Computed values

I-42d AgGaS2 (110) on top of I-42d MgGeP2 (110); r2SCAN+rVV10 with HSE06 band edges (remark: not checked against measurements); barrier height for holes going from AgGaS2 to MgGeP2: -0.40 eV; barrier height for electrons going from MgGeP2 to AgGaS2: -0.21 eV
La3Al4Ge2 [#12]; DFT (r2SCAN) (remark: metallic, and in good metals electrons carry most of the heat); K/G: 1.31; speed of longitudinal sound waves: 5.35 km/s; S-wave velocity VS: 3.29 km/s; average acoustic velocity: 3.63 km/s; θ_Debye: 373 K; κL,min: 0.79 W m-1 K-1
α-Al2O3 [#167], B dopant on an Al site; r2SCAN with HSE06 band edges; emission bandwidth at 300 K for electron capture by a center of charge +1: 0.82 eV
LaRhCu2 [#59]; DFT (r2SCAN); g(EF): 0.43 per eV per atom
C10H8Br2N2Zn [C2/c]; r2SCAN+rVV10; atomic volume: 12 Å³ per atom [lab value: volume 13.32 Å³/atom (273 K, diffraction)]
In5GaP2As4 [P4mm], at 3 GPa; DFT (r2SCAN); ΔV/V0: -3.600 %
Magnéli phase V5O9; HSEsol; formation energy per atom: -2.7 eV atom⁻¹ [lab value: formation enthalpy -3380.4 kJ/mol (298 K)]
Ba2CdAs2 [#36]; evGW0; calculated band gap Eg: 1.2 eV